DFT results

Q: What does r2SCAN + spin-orbit coupling give for KAgSe (P4/nmm) (remark: The undoped crystal's own electrons and holes change the coefficient by 10 μV/K or more up to 10¹⁸ per cm³ at 900 K, and the second set's often at heavier doping and lower temperature too. Those values hang on the gap, and on giving electrons and holes the same relaxation time. r2SCAN usually makes a gap too narrow. HSE06 gives these bands a gap of 1.34 eV)?
A: The undoped Seebeck coefficient (600 K) is -501 μV/K and the undoped Seebeck coefficient (900 K) is -337 μV/K.

Task: estimate the r2SCAN + spin-orbit coupling result for electrons in AgHgAsS3 (Cc).
Answer: highest power factor over relaxation time (300 K) 3.9 ×10¹⁰ W/(m K² s), highest power factor over relaxation time (600 K) 9.7 ×10¹⁰ W/(m K² s) and highest power factor over relaxation time (900 K) 17 ×10¹⁰ W/(m K² s)

Task: estimate the r2SCAN+rVV10 with HSE06 band edges result for a calcium-for-yttrium substitution in Y2Se3 (Fddd) (at (0.12, 0.12, 0.38), Wyckoff 16g, synthesis conditions most conducive to this defect).
Answer: formation energy with Fermi level in mid gap 0.50 eV

Task: estimate the r²SCAN result for V6W5Cr (Immm).
Answer: elastic constant (C44) 57.7 GPa, elastic constant (C55) 110 GPa and elastic constant (C66) 55.8 GPa

Task: estimate the HSE06+BSE result for LuOF (R-3m) (remark: doubtful).
Answer: binding energy of the lowest direct exciton 0.952 eV and refractive index at 589 nm with excitons 1.895

Q: What does r2SCAN+rVV10 give for Ba5Sb2OSe (P4/mmm)?
A: The electron density of states mass is 0.34 m_e, the effective density of conduction states at 300 K is 4.9e+18 per cm³, the distance to the next conduction band is 0.28 eV, the hole mass is 0.36 m_e, the hole density of states mass is 0.88 m_e and the effective density of valence states at 300 K is 2.1e+19 per cm³.

Q: What does r²SCAN give for Ca3Cu2Zn2Si4 (Immm)?
A: The formation energy is -0.44 eV per atom.

Q: What does MS-PBEl give for CaLaTi2O6 (R32)?
A: The volume is 12.0 Å³ per atom.

Q: What does r2SCAN+DMFT at 600 K with a fixed double counting, paramagnetic give for MnCu2Ag (Fm-3m) (double counting: fixed, bands: r2scan, kelvin: 600)?
A: The paramagnet's gap by DMFT is 0.0 eV, the paramagnet's largest lasting local moment along one axis by DMFT is 3.62 μB and the largest instantaneous local moment along one axis by DMFT is 3.73 μB.

Task: estimate the r²SCAN result for BaAgRu2O8 (C2/m).
Answer: states at the Fermi level 0.45 per eV per atom

Task: estimate the r²SCAN result for Nb2IrB2 (P4/mbm).
Answer: states at Fermi level with spin-orbit coupling 0.67 per eV per atom and cohesive energy with spin-orbit coupling 7.04 eV/atom

Task: estimate the r²SCAN result for VRuP2 (Pmc21).
Answer: elastic constant (C44) 153 GPa, elastic constant (C55) 143 GPa and elastic constant (C66) 104 GPa

Task: estimate the r2SCAN+U result for CaFeGe2O6 (P21/c).
Answer: mean Bader basin volume (Ca) 12.0 Å³, mean Bader basin volume (Fe) 9.4 Å³, mean Bader basin volume (Ge) 7.5 Å³ and mean Bader basin volume (O) 13.8 Å³

Task: estimate the r²SCAN result for Ca8Pt2Sn (C2/m).
Answer: absorption of a small sphere in water (400 to 700 nm) 32 μm²/μm³ and absorption of a small sphere in water (700 to 1350 nm) 6.8 μm²/μm³

Q: What does r²SCAN give for Rh3BSn (P4/mbm)?
A: The volume is 13.9 Å³ per atom.

Q: What does r²SCAN give for Sr3Ag9Ga2 (Immm)?
A: The mean Bader basin volume (Sr) is 19.6 Å³, the mean Bader basin volume (Ag) is 23.9 Å³ and the mean Bader basin volume (Ga) is 20.2 Å³.

Q: What does r2SCAN+rVV10 give for Cs3NdAc2Se6 (C2/m)?
A: The nearest neighbours (Nd–Se) is 3.00 Å, the nearest neighbours (Ac–Se) is 3.12 Å and the nearest neighbours (Cs–Se) is 3.61 Å.

Task: estimate the DD-RSH-CAM result for a magnesium-for-gallium substitution in AgCuInGaTe4 (I-4).
Answer: transition level above valence band (0/-1) 0.03 eV and transition level below conduction band (0/-1) 1.37 eV

Q: What does dielectric-dependent PBE0 give for a Ge channel with an amorphous Sc0.8Ta0.2O1.7 dielectric (remark: a learned potential made the glass; this method failed its lab check)?
A: The calculated insulator gap is 5.777 eV.

Q: What does r²SCAN give for the Nb5Ge3B(11-22) surface (P63/mcm)?
A: The surface energy is 2.15 J/m².

Task: estimate the GW (G₀W₀@r2SCAN) result for Sr4Ti3O10 (I4/mmm).
Answer: calculated band gap 3.67 eV
Measurements on Sr4Ti3O10 (I4/mmm) find a band gap of 3.39 eV (film, 49.3 nm, in the basal plane, ellipsometry and reflectivity).

Q: What does r²SCAN give for Y3MgCu4 (R-3m)?
A: The nearest neighbours (Y–Cu) is 2.85 Å and the nearest neighbours (Mg–Cu) is 2.90 Å.

Q: What does r2SCAN shifted to the HSE06 gap give for KLuO2 (R-3m)?
A: The onset of direct absorption at 1 per μm is 5.49 eV, the calculated onset above band gap is 0.04 eV, the onset of direct absorption at 10 per μm is 5.89 eV, the direct absorption at 589 nm is 0.00 per μm and the efficiency of an ideal solar cell 0.5 μm thick by direct absorption is 0.0 %.

Q: What does r²SCAN give for CaPbBi2O6 (R3)?
A: The electron density of states mass is 20 m_e, the effective density of conduction states at 300 K is 2.2e+21 per cm³, the distance to the next conduction band is 1.33 eV, the hole mass is 11 m_e, the hole density of states mass is 13 m_e and the effective density of valence states at 300 K is 1.1e+21 per cm³.